First-principles data

With r2SCAN, we obtain for La2RuIrP2O2 (P-4m2) a volume of 17 Å³/atom. With r2SCAN, we obtain for CuIrS4 (P2_1/c) a volume of 16 Å³/atom. With r2SCAN+rVV10, we obtain for Bi2Te3 (P-3m1) a volume of 36 Å³/atom. Experimentally, Bi2Te3 (R-3m) has a volume of 33.87 Å³/atom (diffraction). With r2SCAN, we obtain for K4LiSn2N3 (C2/c) a volume of 29 Å³/atom.